Computed values

ordered In0.5Ga0.5Se0.75Te0.25 in #160 by r2SCAN+D3(BJ) → cell volume per atom 28.4 Å3/atom
Mg4As2O in #139 by MS-PBEl → cell volume per atom 16.8 Å3/atom
calcium yttrium oxide (Ca2Y2O5) in #12 by r2SCAN → cell volume per atom 15.2 Å3/atom
intermetallic Hf2MnCo in #123 by r2SCAN → cell volume per atom 15.6 Å3/atom
magnesium manganese oxide (Mg2MnO4) in #65 by r2SCAN+U → cell volume per atom 10.3 Å3/atom
4H-Ge by optB88-vdW → cell volume per atom 24.3 Å3/atom; vs observed: Ge (Fd-3m): volume 22.63 Å³/atom (298 K, diffraction)
Mg4CdO5 in C2/m by r2SCAN → cell volume per atom 10.1 Å3/atom
silver scandium telluride (AgScTe3) in #63, spin polarisation off by r2SCAN+rVV10 → cell volume per atom 30.9 Å3/atom
lanthanum scandium nitride (La2ScN3) in #1 by r2SCAN → cell volume per atom 16.5 Å3/atom
Pb2HgSTe2 in #139, at 4.5 GPa by PBEsol → cell volume per atom 27.5 Å3/atom
cesium rubidium telluride (CsRb5Te3) in #62 by PBEsol → cell volume per atom 48.3 Å3/atom
intermetallic BaCa2Cu2Ga2 in #166 by MACE-MPA-0 (machine-learned potential) (remark: doubtful: it relaxed to a cell whose proportions differ from the given one's by over 8%) → cell volume per atom 26.2 Å3/atom
Ge4RuP4 in #1 by PET-MAD-S 1.6 (machine-learned potential) → cell volume per atom 18.3 Å3/atom
potassium cerium holmium sulfide (K3Ce2HoS6) in #12 by r2SCAN+rVV10 → cell volume per atom 27.0 Å3/atom
Al2B3N5 in I-4m2, at 2 GPa by r2SCAN → cell volume per atom 7.5 Å3/atom
barium silver cadmium sulfide (Ba2Ag2Cd2S5) in #12 by r2SCAN+D4 → cell volume per atom 24.2 Å3/atom
titanium chromium ruthenium nitride (Ti2CrRuN4) in #187 by SevenNet-l3i5 (machine-learned potential) → cell volume per atom 9.7 Å3/atom
copper oxide (CuO) in #131, +1.2% strain applied along the [001] axis by PBEsol → cell volume per atom 10.7 Å3/atom; vs observed: unstrained CuO (C2/c): volume 10.13 Å³/atom (diffraction)
AlTeBr in #61 by HSE06+D3 → cell volume per atom 31.2 Å3/atom
YInO3 in Pnma, +0.8% biaxial strain in the (010) plane by PBEsol → cell volume per atom 12.9 Å3/atom; vs observed: unstrained YInO3 (P63cm): volume 13.86 Å³/atom (diffraction)
titanium molybdenum arsenide (TiMoAs2) in #26 by PBEsol → cell volume per atom 16.2 Å3/atom
NH4CH2NS2 in #29 by r2SCAN+rVV10 → cell volume per atom 10.8 Å3/atom
intermetallic PdAu2Be3 in #99 by r2SCAN → cell volume per atom 12.3 Å3/atom
Nb2Fe3Co in P63/mmc by r2SCAN → cell volume per atom 13.6 Å3/atom
ZnB12O14(OH)10 in #14 by PBE → cell volume per atom 9.3 Å3/atom; vs observed: volume 8.94 Å³/atom (296 K, diffraction)
ordered Rb0.25K0.5Na0.25Br in #63 by r2SCAN+rVV10 → cell volume per atom 35.6 Å3/atom
Cu2ZnSiSe2S2 in #31, randomly substituted solid solution by r2SCAN → cell volume per atom 19.5 Å3/atom
KAgCl2 in P-4m2 by PBEsol → cell volume per atom 26.0 Å3/atom
yttrium zirconium nitride (Y3Zr2N4) in #164 by PBEsol → cell volume per atom 14.8 Å3/atom
ordered RuGe0.5Si0.5 in #4 by vdW-DF3-opt1 → cell volume per atom 13.7 Å3/atom
potassium cobalt titanium selenide (KCoTiSe3) in #11 by r2SCAN → cell volume per atom 23.4 Å3/atom
magnesium yttrium gallium silicide (Mg2Y6Ga3Si) in #107, biaxially strained by -1.6% in the (001) plane by HISS → cell volume per atom 23.5 Å3/atom